crystal & symmetry & system & theory & remark & result & experiment \\
\hline
rhombohedral bismuth & R$\bar{3}$m, rhombohedral & - & r2SCAN+D4, Reuss's bound, as under hydrostatic pressure & - & bulk modulus 29 GPa & bulk modulus = 34.2 GPa (at 4.2 K, from ultrasonic wave velocities, on a single crystal) \\
orthorhombic Hf$_2$CaTeO$_8$ & Cmmm, orthorhombic & - & DFT (r2SCAN) & - & high-frequency dielectric constant 3.96; lattice contribution to the permittivity ε$_{latt}$ 11.6; RI 1.99; n$_{max}$ − n$_{min}$ 0.121; sub-gap reflectivity R 0.110; electronic dipole polarizability 18.0 Å³ per formula unit & - \\
rhombohedral Sn$_2$Ag$_2$Ca$_2$Ba & R$\bar{3}$m, rhombohedral & - & DFT (r2SCAN) & metallic, and in good metals electrons carry most of the heat & electronic thermal conductivity at room temperature from the Wiedemann–Franz law (PBEsol+SOC) 12 W m⁻¹ K⁻¹; bulk/shear modulus ratio 1.52; longitudinal sound velocity v$_L$ 3.71 km/s; speed of sound (transverse waves) 2.20 km/s; v$_m$ 2.43 km/s; Debye temperature θ$_D$ 233 K; κ$_{ph}$,min 0.47 W m⁻¹ K⁻¹ & - \\
Sc4MgAgGa2 & R-3m & - & DFT (r2SCAN) & - & CIELAB lightness L* 77; CIE a* 1; yellowness (b*) 3; C*$_{ab}$ 3 & - \\
tetragonal In$_2$BaTe$_4$(101) & P4/nbm, tetragonal & 10.9 Å thick film & DFT-PBEsol & - & surface IP 5.2 eV & - \\
C7H7LiO4 & P21/c & O vacancy, site 4e at 0.24 0.05 0.25, in equilibrium with the phases into which the crystal would decompose & r2SCAN+rVV10 with HSE06 band edges & - & defect formation energy at the valence band maximum (q = 0) -0.04 eV & - \\
rhombohedral Al$_2$In$_2$P$_3$As & R3m, rhombohedral & [0001] axis strained by +2%, remaining dimensions unchanged & DFT (r2SCAN) & doubtful & static dielectric constant 12 & - \\
YAG garnet & - & substitutional tantalum impurity at the aluminum site, 16a site at (0, 0, 0) & DD-RSH-CAM & further charges may be stable & photoluminescence linewidth at room temperature for recombination of a valence-band hole with the defect in charge state +1 0.81 eV & - \\
tetragonal AgNaC$_2$(110) & P4/mmm, tetragonal & 13.1 Å thick film & DFT (r2SCAN) & - & E$_{surf}$ 0.2 J m⁻² & - \\
triclinic C$_4$H$_{10}$K$_2$O$_{12}$P$_4$Zn$_2$ & P$\bar{1}$, triclinic & - & r2SCAN+rVV10 & - & calculated electronic band gap 5.5 eV & - \\
monoclinic BaCo$_3$P$_4$O$_{14}$ & P2$_1$/c, monoclinic & - & hybrid DFT (HSE06) & - & max abs(m) in Co atomic spheres 2.66 μB & - \\
orthorhombic HgCu$_2$SiTe$_2$S$_2$ & Fmm2, orthorhombic & - & DFT (r2SCAN) & - & ΔH$_{mix}$ relative to Cu$_2$HgSiTe$_4$ (I$\bar{4}$2m) and Cu$_2$HgSiS$_4$ (I$\bar{4}$2m) 46.02 meV per atom & - \\